Calculated properties

Experiment gives Ag3AsS4 (Pmn21) a volume of 22.33 Å³/atom (diffraction). We ran r2SCAN on Ag3AsS4 (Pmn21) and found that its cell volume per atom is 22.6 Å³ per atom. We ran r2SCAN+rVV10 on NiV2Br6 (P2/m) (remark: the magnetic order is undecided) and found that its net spin moment is 0.00 μB per atom. When Na3LiPd2Hg2 (I-42d) is calculated with r2SCAN, the D_calc is 7.50 g/cm3, the E_compound − E_competing phases is 36 meV/atom, the cohesive energy Ec is 1.98 eV per atom and the DOS(EF) is 0.28 per eV per atom. We ran r2SCAN on YAl2 (Fd-3m) and found that its modulus of elasticity in shear is 68.5 GPa and its Young modulus is 162 GPa. When KScBrCl2 (Cmcm) is calculated with r2SCAN+rVV10, for the best-conducting or the mean polarisation, the photon energy at which the imaginary part of the interband dielectric function reaches 1 (highest-conductivity polarization or polarization average) is 0.40 eV and the lowest plasmon energy for the most conductive or the average polarisation is 1.97 eV. We ran r2SCAN+rVV10 on PbHfO4 (I41/a) and found that its net spin moment is 0.00 μB per atom. In experiments on unstrained SiO2 (amorphous, fused silica), the band gap is 9.0 eV (298 K). We ran LDA on SiO2 (Pna21) (-0.75% uniaxial strain along [001]) and found that its theoretical bandgap energy is 5.44 eV. When the (1 0 1) facet of SnOBr2 (C2/m) is calculated with r2SCAN+rVV10, the surface energy per unit area is 0.14 J m-2. As measured, SnF2 (P212121) has a volume of 18.11 Å³/atom (diffraction). When SnF2 (Pbcn) is calculated with r2SCAN, the cell volume per atom is 17.5 Å³ per atom. We ran PBEsol on AgAl3 (R-3m) (remark: without LO-TO splitting) and found that its ω_max(Γ) is 316 1/cm. As measured, AgNbO3 (phase not stated) has a band gap of 2.9 eV. When AgNbO3 (R3c) is calculated with HSE06, the theoretical bandgap energy is 3.38 eV. We ran VASP (PBEsol with hybrid band edges) on ZnTe:As (N_As = 10^19.33 cm⁻³, T_growth = 1000 °C, anion share = 0.25) and found that its log₁₀ of the hole density in cm⁻³ is 19.31, its acceptor ionization energy is 0.0495 eV, its base-10 logarithm of the compensating charge per cubic centimeter is 18.01 and its supersaturation in energy terms is -0.107 eV. We ran r2SCAN+D4 on Ga2Se5 (P21) and found that its D_calc is 4.72 g/cm3. As measured, SnO2 (P42/mnm) has a band gap of 3.6 eV (n-type). We ran PBE on rutile SnO2 (P42/mnm) ((001) plane strained biaxially by -1%) and found that its theoretical direct gap Eg,dir is 1.079 eV. We ran PBE+D3(BJ) on an ultrathin sheet of rhombohedral Bi2Se3 (R-3m) (1L) and found that its cleaving energy is 0.40 J m-2. We ran phonons alone in r2SCAN, at 300 K on Y2AsS (R-3m) and found that its mean free path of conduction electrons at 300 K with the r2SCAN meta-GGA is 9.6 nm. When pyrochlore Lu2Sn2O7 is calculated with r2SCAN, the electronic contribution to the dielectric constant from r2SCAN is 4.07. We ran r2SCAN on LaFe2Pt3 (P6/mmm) and found that its cell volume per atom is 17.8 Å³ per atom. We ran r2SCAN on SrBiO2I (Cmmm) and found that its self-trapping energy EST of a hole is 0.17 eV and its position of the hole polaron level relative to the valence band edge is 0.61 eV. When CsK2Zn3As3 (P63/mcm) (element: K) is calculated with harmonic phonons (PBEsol, with r2SCAN's Born charges), the lowest zone-centre optic phonon wavenumber calculated with PBEsol (negative when imaginary) is 35 1/cm, the GGA-PBEsol frequency of the top Gamma-point phonon excluding the LO shift is 251 1/cm, the lowest phonon frequency at cell-doubling q-points (PBEsol, negative if imaginary) is 25 1/cm, the PBEsol frequency of the most unstable phonon mode (negative, or 0 if no mode is unstable) is 0 1/cm, the maximum phonon frequency (PBEsol) is 266 1/cm and the average phonon wavenumber in GGA-PBEsol is 123 1/cm. When TaSi2C3 (P3m1) is calculated with PBE (remark: doubtful: it includes the strain energy of another functional's geometry), the ΔEf is -0.01 eV per atom. When PbTiS3 (P4mm) is calculated with PBEsol (remark: doubtful: the gap is so narrow that the bands may be crossed or inverted), the theoretical bandgap energy is 0.06 eV. We ran r2SCAN on LaRh2Si2 (I4/mmm) and found that its ΔEf is -1.13 eV per atom. We ran PBEsol on RhPdH2 (P4/nmm) and found that its net spin moment is 0.00 μB per atom.